Calculated properties

[DFT-HSE06] β-NaFeO2-type MgSiN2: lattice constant a = 5.263 Å, lattice constant b = 6.443 Å, lattice constant c = 4.978 Å, density = 3.163 g/cm³, mean distance to the nearest neighbour = 1.819 Å, shortest distance from Mg to its first shell of neighbours = 2.064 Å [expt.: a = 5.282, b = 6.459, c = 4.986 Å (293 K, powder XRD, on the paper's own axes), density = 3140 kg/m³ (ceramic, 300 K)]
[RPBE] CdMoTeO6 [P-421m] (remark: it relaxed far from the starting structure): lattice constant a = 5.400 Å, lattice constant c = 10.704 Å [expt.: a = 5.286 Å (tetragonal)]
[DFT-r2SCAN] CaNiSi2 [P63/mmc]: lattice constant a = 3.857 Å, lattice constant c = 10.69 Å, density = 3.736 g/cm³, mean distance to the nearest neighbour = 2.492 Å, shortest distance between two atoms = 2.321 Å
[BLYP] bcc K: lattice constant a = 5.328 Å [expt.: a = 5.321 Å (cI2, 298 K)]
[DFT-r2SCAN] InP, Bi_In, site fraction 1/16: lattice constant a = 5.944 Å, mean distance from the doped site to its 4 nearest neighbours = 2.765 Å, change in volume per atom = 1.911 %
[DFT-r2SCAN] ordered Ga0.8Al0.2P [I-4m2], external pressure of 4.5 GPa: lattice constant a = 3.800 Å, lattice constant c = 26.83 Å, density = 3.949 g/cm³, mean distance to the nearest neighbour = 2.325 Å, shortest distance from P to its first shell of neighbours = 2.324 Å, longest distance from P to its first shell of neighbours = 2.329 Å
[DFT-PBEsol] CaScSn6 [P4/mmm], Ta substituting for Sc, 1 in 4: lattice constant a = 4.648 Å, lattice constant c = 9.138 Å, mean distance from the doped site to its 12 nearest neighbours = 3.274 Å, change in volume per atom = 0.173 %
[DFT-r2SCAN] YCuGa5 [P4/mmm]: lattice constant a = 4.296 Å, lattice constant c = 6.779 Å, density = 6.652 g/cm³, mean distance to the nearest neighbour = 2.654 Å
[DFT-r2SCAN] Pd6AuCu2Sn3 [Pmmm]: lattice constant a = 3.871 Å, lattice constant b = 4.048 Å, lattice constant c = 12.14 Å, density = 11.51 g/cm³, mean distance to the nearest neighbour = 2.768 Å, shortest distance from Cu to its first shell of neighbours = 2.755 Å
[DFT-r2SCAN] In2GaAl3Sb6 [Pm], Ge_Sb (site 4 of 6), site fraction 1/24: lattice constant a = 7.691 Å, lattice constant b = 4.428 Å, lattice constant c = 10.87 Å, mean distance from the doped site to its 4 nearest neighbours = 2.511 Å, change in volume per atom = -0.908 %
[RPBE] HgIn2S4 [Fd-3m]: lattice constant a = 11.179 Å [expt.: a = 10.812 Å (spinel)]
[DFT-r2SCAN] V2PdAuS4 [P-3m1]: lattice constant a = 3.174 Å, lattice constant c = 15.02 Å, density = 6.762 g/cm³, mean distance to the nearest neighbour = 2.314 Å
[DFT-r2SCAN] MgCd2STe2 [Cm]: lattice constant a = 14.71 Å, lattice constant b = 4.459 Å, lattice constant c = 6.245 Å, density = 4.792 g/cm³, mean distance to the nearest neighbour = 2.603 Å, β of the conventional cell = 114.9 °
[DFT-HSE06] Zn4SiGe3O12 [Cm], +1% biaxial strain in the (010) plane: lattice constant a = 14.18 Å, lattice constant b = 5.632 Å, lattice constant c = 10.29 Å, density = 4.105 g/cm³, mean distance to the nearest neighbour = 1.752 Å, shortest distance from Zn to its first shell of neighbours = 1.949 Å
[DFT-PBEsol] L12 Pd3Fe: lattice constant a = 3.827 Å, density = 11.11 g/cm³, mean distance to the nearest neighbour = 2.706 Å, mean distance from Pd to its 12 nearest neighbours = 2.706 Å [expt.: a = 3.854 Å (AuCu3 type, 296 K, partially ordered, 12% Pd on Fe sites, X-ray powder diffraction)]